{"compound": "YPd4Cu2Si", "space_group": "R-3m", "system": "-1.5% biaxial strain in the (0001) plane", "method": "r²SCAN+D3(BJ)-ATM+SOC", "volume [Å³/atom]": 14.9}
{"compound": "Sr2SiGeN4", "space_group": "I-4", "method": "r²SCAN", "volume [Å³/atom]": 13.7}
{"compound": "TiIrCo4", "space_group": "F-43m", "system": "+2.4% uniaxial strain along [001]", "method": "PET-OMat-S (machine-learned potential)", "volume [Å³/atom]": 12.3}
{"compound": "WIrNi4", "space_group": "F-43m, #216", "method": "r²SCAN", "volume [Å³/atom]": 11.6}
{"compound": "covellite copper(II) sulfide", "space_group": "P6_3/mmc, #194", "method": "SCAN", "volume [Å³/atom]": 16.7, "expt.": "volume 16.97 Å³/atom (diffraction)"}
{"compound": "ordered LaAg3Al0.5Ga1.5", "space_group": "P-6m2, #187", "method": "vdW-DF3-opt1", "volume [Å³/atom]": 20.0}
{"compound": "iron monoaluminide", "space_group": "P2_1/m, #11", "system": "spin polarization neglected", "method": "r²SCAN", "volume [Å³/atom]": 11.7, "expt.": "FeAl (Pm-3m): volume 12.32 Å³/atom (diffraction)"}
{"compound": "Fe2CoMn3", "space_group": "P2/m", "system": "at 8 GPa", "method": "GGA-PBEsol", "volume [Å³/atom]": 9.9}
{"compound": "ordered K0.25Rb0.25Li0.5I", "space_group": "Amm2, #38", "method": "PET-MAD-S 1.6 (machine-learned potential)", "volume [Å³/atom]": 38.6}
{"compound": "ordered ZrIrAl1.5Ga0.5", "space_group": "Cm, #8", "method": "r²SCAN", "volume [Å³/atom]": 16.9}
{"compound": "SrYMg4Pt2", "space_group": "Amm2", "method": "MACE-MPA-0 (machine-learned potential)", "volume [Å³/atom]": 23.3}
{"compound": "ThNbN3", "space_group": "Cmcm", "method": "r²SCAN", "volume [Å³/atom]": 15.0}